Simulation summary

Crystal	Space group	System	measured	Method	Remark	Result
MgTa₂Ir₃	P4/mmm, no. 123	-	-	r2SCAN	-	permittivity at 633 nm (ε1) 5.0; permittivity at 633 nm (ε2) 21
Ba4YFe3O12	P-1	-	-	r2SCAN+U	-	hole mass (at 25° from the normal to the ac plane) 0.82 m_e; hole mass (at 8° from [111]) 3.1 m_e; hole mass (at 27° from a) 4.0 m_e
arsenopyrite-type RuSbS	-	substitutional O on the S site	-	HSE06	-	transition level above valence band (+1/0) 0.08 eV; transition level below conduction band (+1/0) 1.46 eV; transition level above valence band (0/-1) 1.10 eV; transition level below conduction band (0/-1) 0.44 eV; transition level above valence band (-1/-2) 1.25 eV; transition level below conduction band (-1/-2) 0.29 eV
In₃SnO₆	R3̄, no. 148	-	-	r2SCAN	-	formation energy -1.70 eV per atom
alpha-SnO	P4/nmm	F on O's site next to interstitial H	-	HSE06	-	binding energy (positive if they attract) (Fermi level at the valence band's top) -0.01 eV
Mn₃Ti₃Te₂O₁₆	Cm, no. 8	-	-	r2SCAN+U	-	electron effective mass 6.10 electron masses
VFe₂Rh	P4/mmm, no. 123	-	-	HSE06	-	theoretical band gap 0.00 eV
Ti2W	I4/mmm	+3% biaxial strain in the (001) plane, other dimensions held	-	EAM (force field)	without LO-TO splitting	highest zone-center phonon 246 cm⁻¹
BaScAgSe₃	Cmcm, no. 63	at the lattice parameters of BaYAgSe₃	-	PBEsol	-	lowest optical phonon at the zone centre (negative if imaginary) 39.05 cm⁻¹
SrLaAgTe3	Pnma	-	-	r2SCAN+rVV10	-	electrons per atom (filled shells, Ag 4d) 9.9; band centre from the valence band top (filled shells, Ag 4d) -4.39 eV; electrons per atom (filled shells, La 5d) 1.9; electrons per atom (filled shells, La 4f) 0.2; band centre from the valence band top (filled shells, La 4f) -1.30 eV; electrons per atom (filled shells, Te 5s) 1.8
CuZnP	P3m1, no. 156	-	-	r2SCAN	-	states at the Fermi level per eV per atom of its element (Cu 3d) 0.093; states at the Fermi level per eV per atom of its element (Zn 3d) 0.003; states at the Fermi level per eV per atom of its element (P 3p) 0.17
Y₂ScN₃	P3̄m1, no. 164	-	-	r2SCAN	-	energy above hull 51 meV/atom; cohesive energy 6.42 eV/atom; density 5.41 g/cm³
Hf₄InSn	Cmmm, no. 65	-	-	r2SCAN	elastically unstable	density 12.1 g/cm³
Zr₆CoSb₂	P6̄2m, no. 189	-	-	r2SCAN	-	unscreened plasma energy of free electrons 3.18 eV; least unscreened plasma energy over polarisations 1.82 eV; lowest plasmon 17.14 eV; sunlight absorbed by an opaque piece 45 %; daylight through a 10 nm film 24 %; width of hyperbolic range 0.00 eV
SrY2RhO6	P21/c	(010) surface, ending in O over O, O and Y, from the bulk band edges	-	r2SCAN	-	surface ionization energy 4.04 eV
Li7Ga	P-1	-	-	HSE06	without LO-TO splitting	highest zone-center phonon 379 cm⁻¹
CaMgMo₂O₈	I4̄m2, no. 119	-	-	r2SCAN	-	mean Bader charge (Ca) 1.64 e; mean Bader charge (Mg) 1.81 e; mean Bader charge (Mo) 2.71 e; mean Bader charge (O) -1.11 e
C₁₂H₁₁N₅O	P2₁, no. 4	-	-	HSE06	-	theoretical band gap 3.37 eV
Y₂FePt₄Si₃	P4̄m2, no. 115	-	-	r2SCAN	-	states at the Fermi level per eV per atom of its element (Y 4d) 0.40; states at the Fermi level per eV per atom of its element (Fe 3d) 0.23; states at the Fermi level per eV per atom of its element (Pt 5d) 0.30; states at the Fermi level per eV per atom of its element (Si 3p) 0.26
Yb₂Ni₁₂P₇	P6̄, no. 174	-	-	r2SCAN+D3	-	spin moment of Ni 0.00 μB
BaCaPt2	P-6m2	-	-	r2SCAN	-	states at the Fermi level per eV per atom of its element (Ba 5d) 0.53; states at the Fermi level per eV per atom of its element (Ca 3d) 0.14; states at the Fermi level per eV per atom of its element (Pt 5d) 0.076
Sc2MnSi2	P4/mbm	-	-	r2SCAN	-	volume 17.2 Å³ per atom
FeMoO₄	C2, no. 5	-	FeMoO4 (β (MnMoO4 type, monoclinic), C2/m): density 4.368 g/cm³ (X-ray density)	r2SCAN+U	-	energy above hull 43 meV/atom; density 4.56 g/cm³
ilmenite-type CaSnO₃	-	-1.5% biaxial strain parallel to (0001)	unstrained CaSnO3 (R-3): a = 5.487, c = 15.287 Å (diffraction); unstrained CaSnO3 (perovskite type, Pnma): density 5.572 g/cm³ (X-ray cell volume)	HSE06	-	lattice constant a 5.418 Å; lattice constant c 15.56 Å; density 5.209 g/cm³; mean distance to the nearest neighbour 2.086 Å; shortest distance from Ca to its first shell of neighbours 2.275 Å; longest distance from Ca to its first shell of neighbours 2.461 Å